Simulation summary

We ran DFT (r2SCAN) on Ti6CrSb2 (No. 189) and found that its magnitude of the Cr spin magnetic moment with spin-orbit coupling is 1.81 μ_B.
We ran r²SCAN shifted to the HSE06 gap on SrGa2(P2O7)2 (No. 2) and found that its refractive index at 589 nm in a direction 26° from the a axis is 1.65, its 589 nm refractive index for polarization 37° off the c-axis is 1.66 and its refractive index at 589 nm for light polarized at 36° to b is 1.66.
We ran DFT (r2SCAN) on the (010) Li3Zn2Be8B3O16 surface (No. 7) and found that its specific surface energy is 0.99 J/m².
We ran r²SCAN + spin-orbit coupling on electrons in MgGeP2 (magnesium germanium diphosphide) (No. 122) and found that its 300 K Seebeck coefficient when doped to 1e+18 carriers per cubic centimeter is -508 μV/K, its 300 K Seebeck coefficient when doped to 1e+19 carriers per cubic centimeter is -315 μV/K, its 300 K Seebeck coefficient when doped to 1e+20 carriers per cubic centimeter is -141 μV/K and its 300 K Seebeck coefficient when doped to 1e+21 carriers per cubic centimeter is -44 μV/K.
When Bi4Ir2O11 (No. 2) is calculated with DFT (r2SCAN) (remark: without LO-TO splitting), the highest Γ-point phonon frequency is 817 cm-1.
We ran GFN1-xTB (tight binding) on PdPt3Se8 (No. 148) (biaxially strained by +0.8% in the (0001) plane) and found that its computed E_g is 0.00 eV.
When CoCu2Al2 (No. 107) is calculated with DFT-PBEsol, the electronic density of states near the Fermi level (within about 0.4 eV) is 0.479 states/eV per atom, the spin polarisation of the electronic states near the Fermi level is -1.92 % and the largest local spin magnetic moment μ_spin is 0.368 μ_B.
When F at the O position in YBiO3 (No. 62) (Wyckoff position 8d at (0.18, 0.57, 0.66)) is calculated with hybrid DFT (HSE06), the ε(1+/1-) − E_v is 2.81 eV and the E_c − ε(1+/1-) is 1.13 eV.
We ran PET-OMAD-S+D3(BJ) (machine-learned potential) on R-Nb2O5 (C2/m) and found that its V/N is 13.8 Å³/atom. Experiment gives it a volume of 14.64 Å³/atom (diffraction).
We ran r²SCAN+U, scaled to measurement on TlCaBr3 (Cmcm) and found that its Mn²⁺ emission energy (r2SCAN+U) is 2.13 eV.
When Ag2SeO4 (silver(I) selenate) (No. 70) is calculated with DFT (r2SCAN), the Se–O nearest-neighbor distance is 1.66 Å and the Ag–O nearest-neighbor distance is 2.35 Å.
We ran r²SCAN+rVV10 on Ba6As2N (No. 14) and found that its mean atoms-in-molecules (AIM) charge on Ba is 0.96 e, its mean atoms-in-molecules (AIM) charge on As is -1.92 e and its mean atoms-in-molecules (AIM) charge on N is -1.82 e.